First-principles data

Calculations on Sn2GeC9 (space group P3m1) with HSE06 yield a cell volume per atom of 9.6 Å3/atom.
With r2SCAN, we obtain for LiScRhSb (space group F-43m) a cell volume per atom of 16.5 Å3/atom.
With r2SCAN, we obtain for indium β-alumina (InAl11O17) a cell volume per atom of 10.7 Å3/atom.
With LDA, we obtain for LiNbO3 (space group P4mm) a cell volume per atom of 12.0 Å3/atom. As measured, LiNbO3 (R3c) has a volume of 10.63 Å³/atom (293 K, diffraction).
With r2SCAN+rVV10, we obtain for RbTaTe3 (space group P6_3/mmc) a cell volume per atom of 34.1 Å3/atom.
With PBEsol, we obtain for Ti3Mn4Al (space group Im-3m) a cell volume per atom of 12.7 Å3/atom.
With r2SCAN, we obtain for TaCrSi2 (space group Pbam) a cell volume per atom of 13.6 Å3/atom.
With PBEsol, we obtain for δ-CsPbI3 (space group Pnma) a cell volume per atom of 43.7 Å3/atom. Experimentally, CsPbI3 (Pnma) has a volume of 47.46 Å³/atom (295 K, diffraction).
Calculations on C15 TbMn2 (space group Fd-3m) with r2SCAN yield a cell volume per atom of 20.1 Å3/atom. When it is measured, the volume is 18.65 Å³/atom (diffraction).
Calculations on ZnGaPO (space group Pca2_1) with r2SCAN+rVV10 yield a cell volume per atom of 16.9 Å3/atom.
With r2SCAN+U+rVV10, we obtain for NiOCl (space group Pmmn) a cell volume per atom of 14.7 Å3/atom.
Calculations on AuRuTe4 (space group P2/m) with r2SCAN+rVV10 yield a cell volume per atom of 26.2 Å3/atom.
With r2SCAN, we obtain for Sc6Ru2Bi (space group Immm) a cell volume per atom of 21.8 Å3/atom.
Calculations on Ba2CrRuO6 (space group P63mc) with r2SCAN yield a cell volume per atom of 13.3 Å3/atom.
Calculations on Mg2ZnIn3 (space group Cm) with r2SCAN yield a cell volume per atom of 22.3 Å3/atom.
Calculations on CuSc15O16(SeO3)8 (space group P1) with r2SCAN yield a cell volume per atom of 13.3 Å3/atom.
With PBEsol, we obtain for CsLaTi2O6 (space group C2/m) a cell volume per atom of 17.2 Å3/atom.
With PBEsol, we obtain for Zr2Hf2S7Se (space group Cm) (at a pressure of 8 GPa) a cell volume per atom of 19.8 Å3/atom.
Calculations on Si2TeS3 (space group C2) with r2SCAN yield a cell volume per atom of 25.7 Å3/atom.
With HSE06+D3, we obtain for ordered AlAs0.5P0.5 (space group I-42d) a cell volume per atom of 20.9 Å3/atom.
With OFR2, we obtain for TaAu3Zn2 (space group P4/mmm) a cell volume per atom of 16.0 Å3/atom.
With spline MEAM (force field), we obtain for Si (space group Ia-3) (under uniaxial strain of +3% in the [110] direction) a cell volume per atom of 17.3 Å3/atom. Experimentally, unstrained Si (Ia-3) has a volume of 18.26 Å³/atom (diffraction).
Calculations on CsGa2PaBr8 (space group P-1) with r2SCAN+rVV10 yield a cell volume per atom of 35.5 Å3/atom.
With r2SCAN+D3(BJ)-ATM, we obtain for Ca2MgPd2 (space group Immm) a cell volume per atom of 22.3 Å3/atom.
Calculations on CaCu4As2 (space group R-3m) with PBEsol yield a cell volume per atom of 15.5 Å3/atom.
With r2SCAN, we obtain for a random alloy of BaZr0.7Si0.3(PO4)2 (space group C2/m) a cell volume per atom of 14.3 Å3/atom.
With r2SCAN+U, we obtain for SrV2O4 (space group Pmmn) a cell volume per atom of 12.9 Å3/atom.
With r2SCAN, we obtain for Tb12Re5C15 (space group P-62m) a cell volume per atom of 16.0 Å3/atom.
Calculations on ScNbZn6 (space group P4/mmm) with r2SCAN yield a cell volume per atom of 15.6 Å3/atom.
Calculations on LiBaUSe3 (space group P2_1/m) with r2SCAN+rVV10 yield a cell volume per atom of 28.6 Å3/atom.
Calculations on Al2S3 (space group I4_1md) with HSE06 yield a cell volume per atom of 24.0 Å3/atom.
Calculations on CsSb2F7 (space group C2/c) with r2SCAN+rVV10 yield a cell volume per atom of 17.4 Å3/atom. When it is measured, the volume is 18.57 Å³/atom (diffraction).